Al3MoPtTi [Amm2, orthorhombic]
functional: HSE06
volume per atom: 14.9 Å³/atom

PdY3Zn2 [P4/mmm, tetragonal]
functional: PET-OMat-S (machine-learned potential)
volume per atom: 22.4 Å³/atom

F6NO2Sb [Cmmm, orthorhombic]
functional: SevenNet-l3i5+D3(BJ) (machine-learned potential)
remark: doubtful: it relaxed to a cell whose proportions differ from the given one's by over 8%
volume per atom: 14.7 Å³/atom

bismuth selenide [C2/m, monoclinic]
functional: r2SCAN+rVV10
volume per atom: 29.8 Å³/atom
experiment: Bi2Se3 (R-3m): volume 28.38 Å³/atom (diffraction)

V2SiO4 [Pnma]
functional: r2SCAN+U
volume per atom: 11.1 Å³/atom

Ca4Mg [I4/m]
functional: r2SCAN
volume per atom: 38.7 Å³/atom

Hg3Se4Sn [I-42m, tetragonal], under uniaxial strain of +2% in the [100] direction
functional: HSE06
volume per atom: 31.7 Å³/atom

ZnC4O4·2H2O [C2/c, monoclinic]
functional: r2SCAN+rVV10
volume per atom: 9.7 Å³/atom
experiment: volume 10.27 Å³/atom (295 K, diffraction)

InLu3N2 [P63/mmc, hexagonal]
functional: optPBE-vdW
volume per atom: 17.6 Å³/atom

ScZr3Al8 [P3m1]
functional: r2SCAN
volume per atom: 17.6 Å³/atom

AsCa2PSn2 [P4mm, tetragonal]
functional: r2SCAN+rVV10
volume per atom: 26.0 Å³/atom

BInN2 [P-4m2, tetragonal], pressure: 4.5 GPa
functional: PBEsol
volume per atom: 9.7 Å³/atom

ZrCoIrZn [F-43m]
functional: r2SCAN
volume per atom: 15.0 Å³/atom

OPdSc2Y [P4/mmm, tetragonal]
functional: r2SCAN
volume per atom: 17.8 Å³/atom

Zn2RuCl6 [C2/m]
functional: r2SCAN+rVV10
volume per atom: 20.6 Å³/atom

Y2PO [Pmmn]
functional: r2SCAN
volume per atom: 20.0 Å³/atom